{"formula": "AuAgRa", "sg": "No. 194", "xc": "PBEsol with the coupling to phonons", "γ [mJ/(mol K²)]": 2.64}
{"formula": "Pt2BaB", "sg": "No. 127", "case": "wavelength: 633, thickness: 10", "xc": "PBEsol", "CIELAB red–green component": 2, "CIELAB yellow-blue coordinate b*": -5, "C*": 5, "solar absorption efficiency of a flat surface [%]": 63, "visible light transmittance of a film 10 nm thick [%]": 42, "hyperbolic bandwidth [eV]": 0.00}
{"formula": "Al4BaKSi4", "sg": "No. 123", "xc": "r2SCAN", "bulk modulus B [GPa]": 37}
{"formula": "Au2Na3O4F", "sg": "No. 12", "xc": "r2SCAN", "E_f [eV atom⁻¹]": -1.29}
{"formula": "Re2FeMnO8", "sg": "No. 8", "xc": "r²SCAN+U", "calculated lowest direct bandgap [eV]": 0.58}
{"formula": "SrBaSF2", "sg": "No. 129", "xc": "HSE06", "calculated lowest direct bandgap [eV]": 4.34}
{"formula": "Pt2AgO5", "sg": "No. 15", "case": "double counting: following, kelvin: 600", "xc": "PBEsol+DMFT at 600 K", "spectral weight on magnetic ions normalised to the total at the poorer edge of the DMFT energy gap, assigned 0 if there is no gap or a broad band sets it [%]": 0.0}
{"formula": "Cs2NaAlH6", "sg": "Fm-3m", "xc": "r²SCAN+rVV10", "E_f [eV atom⁻¹]": -0.36}
{"formula": "Mn2CoO6", "sg": "No. 136", "xc": "r2SCAN", "maximum altermagnetic spin splitting [eV]": 0.34, "mean altermagnetic band splitting [eV]": 0.058, "energy by which the lowest altermagnetic ordering is favored over its best non-AM competitor [meV per magnetic atom]": 7.4}
{"formula": "ZrPbS3", "sg": "No. 62", "xc": "PBEsol", "calculated VBM–CBM gap [eV]": 0.69}
{"formula": "zinc-blende AlP", "sg": "No. 216", "case": "(001) plane strained biaxially by -1.5%", "measured": "unstrained AlP (zincblende, F-43m): smallest direct gap = 3.62 eV (300 K, excitonic gap, photoluminescence)", "xc": "GW (G0W0 from PBE)", "calculated min. direct gap [eV]": 4.278}
{"formula": "rhombohedral KO3Nb", "sg": "No. 160", "measured": "KO3Nb (rhombic, Amm2): density = 4.64 g/cm³", "xc": "PBEsol", "density [g/cc]": 4.659, "average nearest-neighbor distance [angstrom]": 2.073, "lattice constant a [angstrom]": 5.657, "cell parameter along the c axis [angstrom]": 6.946, "average Nb-site bond length (3 nearest neighbors) [angstrom]": 1.902}
{"formula": "ScSbSe2Te", "sg": "R3m", "case": "sheet, 2 layers", "xc": "rev-vdW-DF2", "cleavage energy [J/m2]": 0.63}
{"formula": "Mo3B2", "sg": "No. 127", "xc": "isotropic Eliashberg theory in PBEsol", "isotropic Eliashberg Tc [K]": 5.0}
{"formula": "Mg2NiCu", "sg": "Fm-3m", "xc": "PBE", "shear modulus μ [GPa]": 35.1, "Young's modulus of elasticity [GPa]": 92}
{"formula": "Hf3CTe", "sg": "No. 63", "xc": "r2SCAN", "calculated VBM–CBM gap [eV]": 0.00}
{"formula": "BeC2N4H2", "sg": "Cc", "xc": "PBE", "density [g/cc]": 1.20, "cohesive energy of the solid [eV atom⁻¹]": 5.24}
{"formula": "SnHfGe2O8", "sg": "No. 35", "case": "(001) plane strained biaxially by +1.5%", "xc": "PBEsol", "static dielectric constant κ": 19.3}
{"formula": "Na3LuI6", "sg": "C2", "xc": "HSE06", "calculated lowest direct bandgap [eV]": 4.61}
{"formula": "hexagonal close-packed Y", "case": "(0001) plane strained biaxially by +1.5%", "measured": "unstrained Y (α, P63/mmc): resistivity = 35.5 μΩ cm (single crystal, along c, 298 K), electron–phonon coupling constant = 0.3", "xc": "PBEsol", "lowest ω_opt(Γ) (< 0 if imaginary) [cm⁻¹]": 93.26, "c-axis ρe-ph at 300 K [micro-ohm cm]": 27.57, "e-ph coupling constant": 0.592, "electronic mean free path at T = 300 K [nm]": 2.491}
{"formula": "Sr3TeS2", "sg": "No. 164", "xc": "HSE06", "calculated VBM–CBM gap [eV]": 2.17}
{"formula": "SiGe", "sg": "No. 187", "xc": "GFN1-xTB (tight binding)", "cell volume per atom [Å3/atom]": 23.2}
{"formula": "CuNaO", "sg": "No. 63", "xc": "rev-vdW-DF2", "net magnetization [μB/atom]": 0.00}
{"formula": "PSCl2F", "sg": "No. 62", "xc": "r²SCAN+rVV10", "cell volume per atom [Å3/atom]": 25.5}
{"formula": "anatase (TiO2)", "measured": "band gap = 3.2 eV (anatase)", "xc": "WC", "calculated VBM–CBM gap [eV]": 2.09}
{"formula": "Ta2Si", "sg": "No. 140", "xc": "PBE", "cell volume per atom [Å3/atom]": 16.2}
{"formula": "Mn5Li6O12", "sg": "No. 5", "xc": "r²SCAN+U", "highest magnetic moment on any atom [μB]": 3.32, "μ0M [T]": 0.17, "energy gain of the FM state over the most stable alternative spin configuration [meV per magnetic atom]": -18.7}
{"formula": "Ca2ScNbO6", "sg": "P21/c", "xc": "DD-r²SCANH with spin-orbit coupling", "calculated VBM–CBM gap [eV]": 5.71}
{"formula": "Sn2AgAu", "sg": "No. 51", "xc": "PBEsol", "calculated VBM–CBM gap [eV]": 0.00}
{"formula": "Co2CeB2N", "sg": "No. 139", "xc": "PBE", "net magnetization [μB/atom]": 0.07}
{"formula": "alpha-GaGeTe", "xc": "vdW-DF3-opt2", "net magnetization [μB/atom]": 0.00}
{"formula": "Sn2ZrO6", "sg": "No. 65", "case": "temperature: 300, grain: 20", "xc": "r2SCAN", "largest principal value of the r2SCAN BTE lattice thermal conductivity tensor at 300 K [W/m-K]": 33.24, "isotopically pure average lattice thermal conductivity at 300 K (r2SCAN, BTE) [W/m-K]": 25.71, "four-phonon contribution to the total scattering rate of heat-carrying phonons at 300 K (BTE, r2SCAN) [%]": 5, "phonon mean free path at which the normalized cumulative κL reaches 0.5 (BTE with r2SCAN, T = 300 K) [nm]": 56.3}